Computed values

Task: estimate the DFT (r2SCAN) result for the (11-20) surface of Hf3O [P6322] (13.8 Å film).
Answer: surface energy 2.60 J/m2

Q: What does DFT (r2SCAN) give for Ti5CN4 [R-3m]?
A: The ratio of the two largest principal plasma energies (smaller/larger) is 1, the solar-weighted absorptance of a planar surface is 34 %, the daylight transmittance at a film thickness of 10 nm is 66 %, the plasmonic figure of merit −ε′/ε″ at 800 nm is 4.04, the spectral reflectance at 800 nm is 89 % and the absolute reflectance anisotropy between polarizations at 800 nm is 1 points.

Q: What does r²SCAN with spin–orbit coupling give for electrons in cotunnite-type PbBr2 [Pnma]?
A: The thermopower at room temperature for a doping level of 1e+18 cm⁻³ is -696 uV/K, the thermopower at room temperature for a doping level of 1e+19 cm⁻³ is -498 uV/K, the thermopower at room temperature for a doping level of 1e+20 cm⁻³ is -300 uV/K and the thermopower at room temperature for a doping level of 1e+21 cm⁻³ is -110 uV/K.

Q: What does hybrid DFT (HSE06) give for tetragonal AgBGeO4 [I-4]?
A: The computed smallest direct gap is 4.15 eV and the bandgap calculated with spin–orbit coupling (SOC) is 3.55 eV.

Q: What does DFT (r2SCAN) give for orthorhombic Al3Hf4Ti [Fmmm] ((001) biaxial strain, ε = +4.5%)?
A: The atomic volume is 19.8 Å^3/atom.

Task: estimate the hybrid DFT (HSE06) result for monoclinic Br2ILiSr [P21/m].
Answer: computed smallest direct gap 5.27 eV, bandgap calculated with spin–orbit coupling (SOC) 5.01 eV and computed smallest direct gap including spin–orbit coupling (SOC) 5.01 eV

Q: What does r²SCAN+rVV10 give for monoclinic I7In4Sc [C2/m]?
A: The formation energy from the elements is -0.77 eV per atom.

Task: estimate the DFT (r2SCAN) result for orthorhombic BiCGaSc4 [Cmcm].
Answer: formation energy from the elements -0.77 eV per atom

Q: What does DFT (LDA) give for 2H-NbSe2 ((0001) biaxial strain, ε∥ = +4.5%, ε⊥ = 0)?
A: The density of electronic states g(E) within roughly 0.2 eV on either side of the Fermi level is 1.102 states/eV per atom, the strain energy Es is 51.06 meV/atom and the mean in-plane stress σ∥ (positive = tensile) is 7.750 GPa.

Task: estimate the DFT (r2SCAN) result for monoclinic Au6SbZn [C2/m].
Answer: Au-5d N(EF) per eV per Au atom 0.082, Zn-3d N(EF) per eV per Zn atom 0.007, Sb-5s N(EF) per eV per Sb atom 0.016 and Sb-5p N(EF) per eV per Sb atom 0.54

Q: What does r²SCAN with spin–orbit coupling give for tetragonal Al4FeIr5 [P4/mmm]?
A: The anisotropy constant K is 1.73 MJ/m³, the MCA energy is 1.5 meV per magnetic atom, the μ₀H_a is 12 T, the magnetic hardness parameter √(K/(μ₀M_s²)) is 3.92, the theoretical limit of the magnetic energy product (BH)_max is 28 kJ/m³ and the spin magnetisation is 0.38 T.

Task: estimate the PET-OMAD-S (machine-learned potential) result for tetragonal InNSc2Y [P4/mmm] (-0.75% strain applied along the [110] axis).
Answer: strain energy Es 0.739 meV/atom and stress along the uniaxial loading direction (positive for tension) -1.666 GPa

Task: estimate the DFT (r2SCAN) result for MnNiCu2 [P4/mmm].
Answer: interband contribution to ε2 at 3 eV 11 and interband contribution to ε2 at 5 eV 7.2

Q: What does SevenNet-0 (machine-learned potential) give for tetragonal AlReSn [I4mm]?
A: The formation energy from the elements is 0.06 eV per atom.

Q: What does PET-MAD-S 1.6 (machine-learned potential) give for orthorhombic Cu5Pt3 [Cmmm]?
A: The B0 is 176 GPa.

Q: What does r²SCAN with spin–orbit coupling give for valence-band holes in orthorhombic Cu2GeO3 [Imm2] (remark: The undoped crystal's own electrons and holes change the coefficient by 10 μV/K or more up to 10²⁰ per cm³ at 300 K, up to 10²¹ at 600 K and up to 10²¹ at 900 K, and the second set's often at heavier doping and lower temperature too. Those values, of which some even have their sign reversed, hang on the gap, and on giving electrons and holes the same relaxation time. r2SCAN can close a real gap. HSE06 gives these bands a gap of 1.30 eV)?
A: The largest ratio of power factor to scattering time at room temperature is 8.3 ×10¹⁰ W/(m K² s), the largest ratio of power factor to scattering time at 600 K is 13 ×10¹⁰ W/(m K² s) and the largest ratio of power factor to scattering time at 900 K is 4.3 ×10¹⁰ W/(m K² s).

Task: estimate the PET-OMAD-S (machine-learned potential) result for La2InTe [Cmcm].
Answer: formation energy from the elements -0.99 eV per atom

Task: estimate the r²SCAN+U result for BaNi2(PO4)2 [R-3] (at 600 K).
Answer: single-grain lattice thermal conductivity κl (a axis, 100 nm grain) 2.8 W m⁻¹ K⁻¹, κL ∥ b (within one 100 nm grain) 2.8 W m⁻¹ K⁻¹ and intragranular κ_lat along the c axis (grain size 100 nm) 1.2 W m⁻¹ K⁻¹

Q: What does DFT (r2SCAN) give for the La(Zr)–N(O) pair in m-O2Zr?
A: The E(3+/+) - E_VBM is 0.83 eV, the E(+/0) - E_VBM is 1.41 eV and the E(0/2-) - E_VBM is 1.51 eV.

Task: estimate the DFT (r2SCAN) result for monoclinic AgAu2Sr4 [Cm].
Answer: formation energy from the elements -0.55 eV per atom

Task: estimate the DFT (r2SCAN) result for monazite-type CaSO4 [P21/c] (at 600 K).
Answer: κph ∥ a 1.4 W m⁻¹ K⁻¹, lattice thermal conductivity along the b axis 1.3 W m⁻¹ K⁻¹ and κL along c 1.3 W m⁻¹ K⁻¹

Task: estimate the r²SCAN with HSE06 band edges result for the Ho(Sr) defect in tetragonal Mg3N4SrTi [I41/a] (remark: further charges may be stable).
Answer: non-4f unpaired-electron count for net charge +1 0.00 and non-4f unpaired-electron count for net charge 0 1

Task: estimate the DFT (r2SCAN) result for Pd2PtZn3 [P4/mmm] (remark: metallic, and in good metals electrons carry most of the heat).
Answer: Pugh's ductility index (B/G) 2.58, compressional wave velocity 4.68 km/s, transverse wave speed cT 2.37 km/s, Debye velocity 2.65 km/s, Debye temp. 328 K and amorphous limit of the lattice thermal conductivity 0.90 W m⁻¹ K⁻¹

Measurements on Pd2Si (P-62m) find a Debye temperature of 337 K (calorimetric, low-temperature specific heat).
Task: estimate the r²SCAN+D4 result for palladosilicide (Pd2Si).
Answer: longitudinal sound velocity 5.35 km/s, shear wave velocity 2.43 km/s and Debye temp. 329 K

Q: What does DFT (r2SCAN) give for NiIr3 [R-3m]?
A: The G is 194 GPa, the Young's modulus E is 486 GPa, the Poisson's ratio ν is 0.25, the calculated density is 19.6 g/cc, the K is 326 GPa and the A^U is 0.29.

Task: estimate the hybrid DFT (HSE06) result for the La(Ca)–Na(Ca) pair in α-CaF2.
Answer: E(+/0) - E_VBM 0.82 eV, E_CBM - E(+/0) 8.63 eV, E(0/-) - E_VBM 9.10 eV and E_CBM - E(0/-) 0.35 eV

Task: estimate the r²SCAN+rVV10 result for orthorhombic Ba2Bi2Zn [Ibam] (for T = 300 K).
Answer: cubic anharmonic force as a percentage of the harmonic force at classical thermal displacements 22, percentage share of four-phonon interactions in the scattering of heat-conducting phonons 6 and percent of lattice heat conduction due to interband phonon tunneling 6

Task: estimate the DFT (r2SCAN) result for gamma-CaO6P2.
Answer: average Bader charge of Ca 1.69 e, average Bader charge of P 3.88 e and average Bader charge of O -1.57 e

Q: What does r²SCAN+rVV10 with HSE06 band edges give for Cd vacancy in wurtzite CdTe [P63mc] (remark: further charges may be stable)?
A: The E(2+/0) - E_VBM is 0.06 eV, the E_CBM - E(2+/0) is 1.55 eV, the E(-/2-) - E_VBM is 0.68 eV and the E_CBM - E(-/2-) is 0.94 eV.

As measured, unstrained LiO3Ta (R3c) has a volume of 10.57 Å³/atom (293 K, diffraction).
Task: estimate the DFT (r2SCAN) result for ferroelectric LiO3Ta [R3c] (+1.5% strain applied along the [0001] axis).
Answer: atomic volume 10.6 Å^3/atom

Q: What does r²SCAN with HSE06 band edges give for the La(Ca) defect in triclinic Ca2O10Si2TiZr [P-1] (remark: further charges may be stable)?
A: The E(+/0) - E_VBM is 3.83 eV and the E_CBM - E(+/0) is 1.19 eV.

Q: What does DFT (r2SCAN) give for rhombohedral In4MnS8Sn [R3m]?
A: The density of states at the Fermi level with spin-orbit coupling is 0.08 per eV per atom.